## AlB2-type MoB₂, at 5 GPa
PET-OMAD-S (machine-learned potential) results
remark: without LO-TO splitting
highest zone-center phonon: 870 cm-1

## Ra₃BaI₈ (No. 221)
r2SCAN+rVV10 results
remark: without LO-TO splitting
highest zone-center phonon: 89 cm-1

## diamond cubic Si
DFT-PBEsol results
remark: without LO-TO splitting
highest zone-center phonon: 508 cm-1
lab value: highest zone-centre phonon = 520 cm⁻¹ (diamond cubic, single crystal, micro-Raman)

## Cu3Au-type Ni₃Sn
DFT-PBEsol results
remark: without LO-TO splitting
highest zone-center phonon: 262 cm-1

## ullmannite-type PdSbS (P213)
PET-OMAD-S (machine-learned potential) results
remark: without LO-TO splitting
highest zone-center phonon: 281 cm-1

## ZnIr₂S₄ (No. 227)
r2SCAN+rVV10 results
remark: without LO-TO splitting
highest zone-center phonon: 410 cm-1

## Cs₂KScF₆ (No. 225)
DFT (r2SCAN) results
remark: without LO-TO splitting
highest zone-center phonon: 505 cm-1

## KSr₂Nb₃O₁₀ (No. 63)
DFT (r2SCAN) results
remark: without LO-TO splitting
highest zone-center phonon: 945 cm-1

## Sc₃GaN₄ (No. 139)
DFT-PBEsol results
remark: without LO-TO splitting
highest zone-center phonon: 557 cm-1

## antifluorite Rb2S (Fm-3m), at 2 GPa
DFT (LDA) results
remark: without LO-TO splitting
highest zone-center phonon: 188 cm-1

## AgCuAl₂ (No. 156)
DFT-PBEsol results
remark: without LO-TO splitting
highest zone-center phonon: 335 cm-1

## α-Sn (Fd-3m), +3% biaxial strain in the (001) plane, other dimensions held
DFT-PBEsol results
remark: without LO-TO splitting
highest zone-center phonon: 169 cm-1
lab value: Sn (diamond cubic (alpha-Sn), Fd-3m): highest zone-centre phonon = 198 cm⁻¹ (film, 300 K, Raman spectroscopy)

## blue gold (AuIn₂), +2% biaxial strain in the (111) plane
PET-MAD-S 1.6 (machine-learned potential) results
remark: without LO-TO splitting
highest zone-center phonon: 115 cm-1

## L12 TaIr₃ (No. 221)
PET-OMAD-S (machine-learned potential) results
remark: without LO-TO splitting
highest zone-center phonon: 171 cm-1

## B1 CaSe, at 2 GPa
DFT-PBE results
remark: without LO-TO splitting
highest zone-center phonon: 187 cm-1
lab value: CaSe (Fm-3m) at ambient pressure: highest zone-centre phonon = 168 cm⁻¹ (single crystal, infrared reflection)

## Te₄O₉ (No. 148)
r2SCAN+rVV10 results
remark: without LO-TO splitting
highest zone-center phonon: 802 cm-1